DFT results

In experiments on Sc2Te3 (Fddd), the volume is 29.41 Å³/atom (298 K, diffraction). r²SCAN+rVV10 gives Sc2Te3 (P-1, no. 2) a mean atomic volume of 29.8 Å3/atom. HSE predicts that S migration by the interstitial mechanism in BN (F-43m) (zinc-blende, charge 0) has a 3D migration barrier of 4.87 eV.